C8H18As2O4 in C2/m, no. 12 (at 2 GPa) was studied in LDA, where its computed bandgap equals 3.86 eV.

Li2ScPuO6 in R3, no. 146 was studied in r2SCAN+U, where its computed bandgap equals 2.04 eV.

Within r2SCAN, K3IrF7 in Cm is found to have a computed bandgap of 0.65 eV.

Within r2SCAN, Li2AuGe in F-43m, no. 216 is found to have a computed bandgap of 0.00 eV.

Pb16MnZr15O48 in P1 was studied in HSE06, where its computed bandgap equals 2.98 eV.

BaCu(SeO3)2 in P2_1/c, no. 14 was studied in HSE06, where its computed bandgap equals 3.50 eV.

α-Cd3As2 in I4_1/acd, no. 142 was studied in r2SCAN+rVV10, where its computed bandgap equals 0.00 eV. In the lab, Cd3As2 (I41/acd) shows an optical gap of 0.2 eV (5 K, infrared reflectivity).

Ce2Rh3Sn5 in Cmc2_1, no. 36 was studied in r2SCAN, where its computed bandgap equals 0.00 eV.

Within DD-PBE0, chalcopyrite CuAlS2 (+2% biaxial strain in the (110) plane) is found to have a computed bandgap of 2.88 eV. In experiments on unstrained CuAlS2 (chalcopyrite, I-42d), the band gap is 3.46 eV.

Within r2SCAN+D4, Li2Ge2S5 in Pmm2 is found to have a computed bandgap of 1.64 eV.

Within DSH, CsNbO3 in R3m, no. 160 is found to have a computed bandgap of 5.81 eV.

CsEuMgTe3 in Cmcm, no. 63 was studied in HSE06, where its computed bandgap equals 0.00 eV.

Within r2SCAN, UAu2Sn in R-3m, no. 166 is found to have a computed bandgap of 0.00 eV.

Na2MgB4C4 in P2/c, no. 13 was studied in r2SCAN+rVV10, where its computed bandgap equals 1.26 eV.

Within PBEsol, InGa3P3Sb in P3m1, no. 156 (+1.6% biaxial strain in the (11-20) plane, other dimensions held) is found to have a computed bandgap of 0.00 eV.

Within HSE06, Rb2NaEuCl6 in Fm-3m is found to have a computed bandgap of 2.57 eV.

La2AgAu3Si4 in P-4m2, no. 115 was studied in r2SCAN, where its computed bandgap equals 0.00 eV.

HfTa2O7 in Pnma was studied in r2SCAN+rVV10, where its computed bandgap equals 2.62 eV.

Within HSE12+SOC, a 2D slab of Pb4O2SBr2 in C2/m, no. 12 (2 layers) is found to have a computed bandgap of 2.52 eV.

Within HSE06, La2TmCuS5 in Cmc2_1, no. 36 (remark: 4f levels left out) is found to have a computed bandgap of 0.34 eV.

Within HSE06, Cs2MnSn3O8 in R3m, no. 160 is found to have a computed bandgap of 2.16 eV.

FeNiPt4Ga2 in P4/mmm, no. 123 was studied in r2SCAN, where its computed bandgap equals 0.00 eV.

Within rev-vdW-DF2, Zr2CoIr3In2 in C222, no. 21 (+1% biaxial strain in the (010) plane) is found to have a computed bandgap of 0.00 eV.

Ra2AmSnO6 in Fm-3m, no. 225 was studied in HSE06, where its computed bandgap equals 2.27 eV.